{"compound": "pyrite-type OsS₂", "space_group": "No. 205", "method": "DFT (PBEsol)", "longitudinal speed of sound in a polycrystal [km/s]": 6.619, "transverse speed of sound in a polycrystal [km/s]": 3.938, "elastic Debye temperature [K]": 529.9}
{"compound": "Mn6Co4Ga2Al3", "space_group": "I4/mmm", "method": "r2SCAN meta-GGA", "remark": "the magnetic order is undecided", "largest atomic moment [μB]": 3.79, "magnetisation [T]": 0.25, "size of the spin polarisation at Fermi level [%]": 2, "lead of parallel spins over the best other order [meV per magnetic atom]": -138}
{"compound": "ZnBeCaAs₂", "space_group": "No. 10", "method": "HSE06 hybrid DFT", "calculated least direct gap [eV]": 1.24}
{"compound": "Pb₇Li₃", "space_group": "No. 186", "method": "r2SCAN meta-GGA", "density [g/cm³]": 9.10, "energy above competing phases [meV/atom]": 52, "cohesive energy [eV/atom]": 2.59, "states at Fermi level [per eV per atom]": 0.45}
{"compound": "LuK₂RbBr₆", "space_group": "No. 7", "method": "HSE06 hybrid DFT", "calculated least direct gap [eV]": 5.89}
{"compound": "BiTaO4", "space_group": "P21/c", "experimental value": "BiTaO4 (phase not stated): density 9.149 g/cm³ (from XRD lattice parameters)", "method": "r2SCAN meta-GGA", "density [g/cm³]": 9.22, "cohesive energy [eV/atom]": 6.01}
{"compound": "B2 KF", "experimental value": "KF (rocksalt, Fm-3m): band gap 10.7 eV", "method": "DD-r2SCANH", "calculated band gap [eV]": 12.59}
{"compound": "Bi₂TeS₂", "space_group": "No. 160", "method": "r2SCAN meta-GGA", "volume [Å³ per atom]": 29.9}
{"compound": "CaAl2S4", "space_group": "I-4", "experimental value": "CaAl2S4 (Fddd): band gap 4.63 eV (single crystal, 300 K, optical energy gap)", "method": "DD-RSH-CAM", "calculated band gap [eV]": 5.93}
{"compound": "crystal of GeO₂ with aluminum doping of 10^15 per cm³, thermally annealed at 950 °C following 950 °C growth at anion share 1 under hydrogen at 10^0 bar", "method": "VASP (PBEsol with hybrid band edges)", "remark": "hydrogen from H2 or its compound with the anion, whichever gives it the lower chemical potential", "Fermi level at 300 K [eV]": 0.485, "log10 of the solubility per cm³": 18.69, "supersaturation [eV]": -1.76}
{"compound": "TmOI", "space_group": "No. 129", "method": "vdW-DF-cx", "density [g/cm³]": 7.71, "energy above competing phases [meV/atom]": -132}
{"compound": "Ga₃Ni₂", "space_group": "No. 164", "system": "ε_biax = +2% in the (0001) plane", "method": "DFT (PBE)", "density of states within about 0.2 eV of the Fermi level [states/eV per atom]": 0.299}
{"compound": "YCI", "system": "neutral C monovacancy in a sheet, periodic cell with 24 atoms", "method": "DFT (PBE)", "density of states within about 0.4 eV of the Fermi level [states/eV per atom]": 0.234}
{"compound": "VCrO₄", "space_group": "No. 113", "system": "ε_biax = +2.4% in the (100) plane", "experimental value": "unstrained VCrO4 (VCrO4 type, Cmcm): ordered moment 2.1 μB (for Cr, neutron diffraction)", "method": "r2SCAN meta-GGA", "largest spin moment on one atom [μB]": 2.647}
{"compound": "MgCa₂TeO₆", "space_group": "No. 148", "method": "a hybrid's calculation of manganese's light (HSE06 ΔSCF on r2SCAN+U's structure, scaled to measurement)", "energy of Mn²⁺'s emission [eV]": 1.90}
{"compound": "Zr₂MoC₂N", "space_group": "No. 156", "method": "DFT (PBEsol)", "bulk modulus [GPa]": 271}